When Ge2STe [Cm] is calculated with PBEsol, the V/N is 22.8 Å³ per atom.
When Hf3 S5 Se3 Ti1 [P3m1] is calculated with r²SCAN+D3(BJ), the V/N is 22.5 Å³ per atom.
When a randomly mixed alloy of SrBaTi$_{6}$O$_{13}$ [C2/m] is calculated with r²SCAN+U, the V/N is 12.6 Å³ per atom.
When AgCuCrF6 [C2/c] is calculated with r²SCAN+U, the V/N is 13.7 Å³ per atom.
We ran GFN1-xTB (tight binding) on Al5 As3 P2 [C2] and found that its V/N is 21.5 Å³ per atom.
We ran r2SCAN on Fe1 Mn3 Na3 S8 [R$\bar{3}$m] and found that its V/N is 19.0 Å³ per atom.
We ran r²SCAN+rVV10 on Tl2U2Se5 [Cmce] and found that its V/N is 27.8 Å³ per atom.
When As1 Pd2 Te1 [P2$_{1}$/c] is calculated with r2SCAN, the V/N is 19.7 Å³ per atom.
When In5 Ni1 [P4/mmm] is calculated with OFR2, the V/N is 22.0 Å³ per atom.
We ran PBEsol on Ge1 Ta5 [Cmmm] and found that its V/N is 17.2 Å³ per atom.
When CuAl7 [Fmmm] is calculated with PBEsol, the V/N is 15.5 Å³ per atom.
When Ag1 S1 Sb1 [C2/m] is calculated with HSEsol, the V/N is 23.5 Å³ per atom.
When Sb2 Se3 (Pnma) is measured, the volume is 26.92 Å³/atom (diffraction). We ran r²SCAN+rVV10 on Sb2 Se3 [P2$_{1}$/c] and found that its V/N is 28.6 Å³ per atom.
We ran r2SCAN on As1 Ni2 [P$\bar{6}$2m] and found that its V/N is 12.2 Å³ per atom.
We ran PBEsol on Cr1 Ir3 Ru2 [Amm2] and found that its V/N is 13.4 Å³ per atom.
When WP (Pnma) is measured, the volume is 14.39 Å³/atom (diffraction). We ran GAM on MnP-type WP [Pnma] and found that its V/N is 13.3 Å³ per atom.